Computed values

Crystal  Space group  Case  Theory  Result  measured
hexagonal close-packed rhenium (Re)  -  -  PBEsol  S_298.15 36.54 J/(mol K)  standard entropy 36.9 J/(mol K) (298 K)
ordered Hf0.25Ti0.75C  Pm-3m  -  PBEsol  linear CTE α_avg (300 K) 5.854 ×10⁻⁶ K⁻¹; mode-averaged Grüneisen parameter at T = 300 K 1.630; molar heat capacity at constant pressure and 300 K 35.78 J/(mol K); S_298.15 28.48 J/(mol K)  -
antifluorite sodium monosulfide (Na2S)  Fm-3m  -  PET-OMAD-S (machine-learned potential)  lowest zone-center optical phonon frequency (negative if imaginary) 185.7 cm^-1; linear CTE α_avg (300 K) 32.62 ×10⁻⁶ K⁻¹; mode-averaged Grüneisen parameter at T = 300 K 1.632; molar heat capacity at constant pressure and 300 K 74.10 J/(mol K); S_298.15 97.80 J/(mol K)  heat capacity 82.8 J/(mol K) (298 K), standard entropy 23.4 cal/(mol K) (298 K)
Th2Ir2In  P4/mbm  -  PBEsol, quasi-harmonic to first order, at constant pressure, with the electrons' part, if any  heat capacity at constant pressure at 300 K by PBEsol 127.5 J/(mol K)  -
Ti2Fe  I4/mcm  -  PET-OMAD-S (machine-learned potential)  lowest zone-center optical phonon frequency (negative if imaginary) 130.5 cm^-1; linear CTE α_avg (300 K) 9.558 ×10⁻⁶ K⁻¹; mode-averaged Grüneisen parameter at T = 300 K 1.469; molar heat capacity at constant pressure and 300 K 70.95 J/(mol K); S_298.15 93.27 J/(mol K)  -
LuCrC2  Pnma  -  a learned potential, quasi-harmonic to first order, at constant pressure, on a structure that the potential relaxed and DFT didn't  heat capacity at constant pressure at 300 K by a learned potential 76.4 J/(mol K)  -
hexagonal-diamond germanium (Ge)  P63/mmc  2H diamond input geometry  PBEsol  lowest zone-center optical phonon frequency (negative if imaginary) 42.04 cm^-1; linear CTE α_avg (300 K) 5.792 ×10⁻⁶ K⁻¹; in-plane (⊥ c) coefficient of linear thermal expansion at 300 K 5.611 ×10⁻⁶ K⁻¹; linear thermal expansion coefficient parallel to the c axis at 300 K 6.154 ×10⁻⁶ K⁻¹; mode-averaged Grüneisen parameter at T = 300 K 0.706; molar heat capacity at constant pressure and 300 K 23.20 J/(mol K)  Ge (Fd-3m): linear thermal expansion coefficient 6.1 10⁻⁶/K (273 to 373 K), Grüneisen parameter 0.72 (298 K); Ge (cubic, Fd-3m): linear thermal expansion coefficient 6.1 10⁻⁶/K; Ge (diamond cubic, Fd-3m): linear thermal expansion coefficient 5.75 10⁻⁶/K (298 K); Ge (diamond, Fd-3m): heat capacity 22.5 J/(mol K) (300 K)
SrSnP  P4/nmm  -  PBEsol with the coupling to phonons  Sommerfeld constant γ 2.93 mJ/(mol K²)  Sommerfeld coefficient 2.769 mJ/(mol K²) (by heat capacity, on a single crystal)
cubic barium metastannate (BaSnO3)  Pm-3m  under 5 GPa pressure  PBEsol  lowest zone-center optical phonon frequency (negative if imaginary) 135.8 cm^-1; linear CTE α_avg (300 K) 7.856 ×10⁻⁶ K⁻¹; mode-averaged Grüneisen parameter at T = 300 K 1.661; molar heat capacity at constant pressure and 300 K 103.95 J/(mol K); S_298.15 120.95 J/(mol K)  BaSnO3 (Pm-3m) at ambient pressure: linear thermal expansion coefficient 9.3 10⁻⁶/K (ceramic, 300 to 1773 K, 95% dense, dilatometry)
NiAs-type palladium monoantimonide (PdSb)  -  -  PET-OMAD-S (machine-learned potential)  lowest zone-center optical phonon frequency (negative if imaginary) 89.35 cm^-1; linear CTE α_avg (300 K) 12.38 ×10⁻⁶ K⁻¹; in-plane (⊥ c) coefficient of linear thermal expansion at 300 K 8.424 ×10⁻⁶ K⁻¹; linear thermal expansion coefficient parallel to the c axis at 300 K 20.30 ×10⁻⁶ K⁻¹; mode-averaged Grüneisen parameter at T = 300 K 2.084; molar heat capacity at constant pressure and 300 K 49.58 J/(mol K)  -
V2Be3Si  Cmcm  -  PET-OMAD, quasi-harmonic to first order, at constant pressure (on a structure that the potential relaxed and DFT didn't)  heat capacity at constant pressure at 300 K by a learned potential 112.8 J/(mol K)  -
zinc-blende BP  F-43m  -  PBEsol  linear CTE α_avg (300 K) 2.891 ×10⁻⁶ K⁻¹; mode-averaged Grüneisen parameter at T = 300 K 0.697; molar heat capacity at constant pressure and 300 K 29.38 J/(mol K); S_298.15 19.816 J/(mol K)  linear thermal expansion coefficient 3 10⁻⁶/K (300 K), heat capacity 29.6 J/(mol K) (300 K), standard entropy 6.4 cal/(mol K) (cubic, 298 K)
YIr2Si2  I4/mmm  -  r²SCAN with the coupling to phonons  electronic heat capacity coefficient γel (r2SCAN functional) 6.34 mJ/(mol K²)  YIr2Si2 (P4/nmm): Sommerfeld coefficient 8 mJ/(mol K²) (from the heat capacity, on a polycrystal)
rock-salt SrSe  Fm-3m  -  PET-OMAD-S (machine-learned potential)  linear CTE α_avg (300 K) 18.04 ×10⁻⁶ K⁻¹; mode-averaged Grüneisen parameter at T = 300 K 1.671; molar heat capacity at constant pressure and 300 K 49.86 J/(mol K); S_298.15 82.16 J/(mol K)  -
wurtzite cadmium monoxide (CdO)  P63mc  -  PBEsol  lowest zone-center optical phonon frequency (negative if imaginary) 54.53 cm^-1; mode-averaged Grüneisen parameter at T = 300 K 0.004; molar heat capacity at constant pressure and 300 K 42.68 J/(mol K); S_298.15 59.60 J/(mol K)  CdO (Fm-3m): heat capacity 43.43 J/(mol K); CdO (rock-salt): standard entropy 54.8 J/(mol K) (298 K)
rock-salt AgCl  Fm-3m  at 4 GPa  PET-OMAD-S (machine-learned potential)  linear CTE α_avg (300 K) 13.57 ×10⁻⁶ K⁻¹; mode-averaged Grüneisen parameter at T = 300 K 1.430; molar heat capacity at constant pressure and 300 K 49.16 J/(mol K); S_298.15 90.84 J/(mol K)  AgCl (Fm-3m) at ambient pressure: linear thermal expansion coefficient 30.01 10⁻⁶/K (298 K), Grüneisen parameter 2.12 (derived from expansion, compressibility and heat capacity), heat capacity 50.79 J/(mol K) (298 K); AgCl (chlorargyrite, Fm-3m) at ambient pressure: standard entropy 96.2 J/(mol K) (298.15 K)